Simulation summary

Ti3Mo3IrCu (R3, no. 146); PET-MAD-S 1.6 (machine-learned potential); K0: 183 GPa
YMgPdZn (F-43m, no. 216); r2SCAN; shear elastic modulus: 25.1 GPa; elastic modulus (E): 68.3 GPa; Poisson coefficient: 0.36; volumetric mass density: 6.12 g cm⁻³; bulk modulus: 80.1 GPa; Ranganathan–Ostoja-Starzewski anisotropy index: 0.06
Cu3Zn4 (P63/m); r2SCAN; V/N: 13 Å³/atom
KTaF6 (Fm-3m), on the lattice of RbTaF6; B3PW91; theoretical min. direct gap: 8.817 eV
TaPd (P4/nmm), As substituting for Pd, 1 in 16; PBEsol; substitution energy E_sub: 0.6 eV
Hf on ZnO(10-10); r2SCAN with HSE06 band edges (remark: this method failed its lab check); electron Schottky barrier: -0.11 eV; hole Schottky barrier: 2.61 eV
CaY4Pt5 (P4/mmm, no. 123); r2SCAN; worst-axis ρ0λ: 12.5 ×10⁻¹⁶ Ω m²
ordered Mg0.6Zn0.4Se0.4Te0.6 (R3m, no. 160), +3% biaxial strain in the (10-10) plane; PBEsol (remark: without LO-TO splitting); ω_max(Γ): 301 1/cm
Zr3Au2In (P4/mmm); r2SCAN; DOS at EF with SOC: 0.75 per eV per atom
MgYAl (P6_3/mmc, no. 194); r2SCAN; V/N: 24 Å³/atom
AgPb2PaS5 (Cmc2_1, no. 36); r2SCAN+rVV10; effective mass of electrons along the crystallographic a axis: 4.0 m0; c-axis electron effective mass: 12 m0; effective mass of electrons along the crystallographic b axis: 31 m0
SrLa4ON4 (I4/m, no. 87), electrons in the conduction band; HSE06 + spin-orbit coupling; S (900 K, doping 1e+18 cm⁻³): -641 μV K⁻¹; S (900 K, doping 1e+19 cm⁻³): -447 μV K⁻¹; S (900 K, doping 1e+20 cm⁻³): -254 μV K⁻¹; S (900 K, doping 1e+21 cm⁻³): -87 μV K⁻¹
TaRhNi2 (I-4m2, no. 119); MACE-MPA-0 (machine-learned potential); lowest optical phonon frequency at Γ (imaginary shown as negative): 129.1 1/cm
V5S6 (P-31c); r2SCAN; average on-site IFC (V): 145 N/m; average on-site IFC (S): 159 N/m
Mg2IrIn (P4/mmm, no. 123); r2SCAN; absolute value of eQV_zz/h at the indium nucleus: 56.1 MHz; frequency of the uppermost In NQR line: 9.35 MHz
B31 nickel monosilicide, (111) surface; r2SCAN; Ead (intact H2, r2SCAN): -0.65 eV
ScLiO2 (R-3m, no. 166); HSE06+BSE; lowest direct exciton binding energy: 0.601 eV; energy of the lowest optically active exciton: 4.793 eV; real part of the complex refractive index at 589 nm with excitonic effects: 1.965
VCoIrAl (F-43m, no. 216); r2SCAN; reflectance (λ = 450 nm): 66 %; reflectance (λ = 550 nm): 55 %; reflectance (λ = 633 nm): 49 %; reflectance (λ = 650 nm): 48 %
LaCoNiAs2 (P4/nmm, no. 129); r2SCAN; magnetic moment: 0.2 μB per atom
scheelite-type lutetium vanadate (I4_1/a, no. 88), +3% uniaxial strain along [110]; PET-MAD-S 1.6 (machine-learned potential); V/N: 11 Å³/atom [measured: unstrained LuVO4 (I41/amd): volume 12.80 Å³/atom (298 K, diffraction)]
Cd3BeO4 (Pmn21); r2SCAN + spin-orbit coupling (remark: The undoped crystal's own electrons and holes change the coefficient by 10 μV/K or more up to 10¹⁹ per cm³ at 900 K, and the second set's often at heavier doping and lower temperature too. Those values, of which some even have their sign reversed, hang on the gap, and on giving electrons and holes the same relaxation time. r2SCAN usually makes a gap too narrow. HSE06 gives these bands a gap of 1.84 eV); S (undoped, 600 K): -619 μV K⁻¹; S (undoped, 900 K): -426 μV K⁻¹
W7Co6 (R-3m, no. 166); r2SCAN+rVV10; average DOS within approximately ±0.4 eV of the Fermi level: 0.813 states/eV per atom
La7Sn3N2 (Cmmm, no. 65); PBEsol; shear elastic modulus: 35 GPa; elastic modulus (E): 88 GPa
BaHgSe2 (Pmc2_1, no. 26); r2SCAN+rVV10; band-gap shift per unit pressure: -9.9 meV/GPa; theoretical volume deformation potential of the band gap aV: 0.37 eV; theoretical volume deformation potential of the minimum direct band gap: 0.16 eV; bulk modulus: 37.1 GPa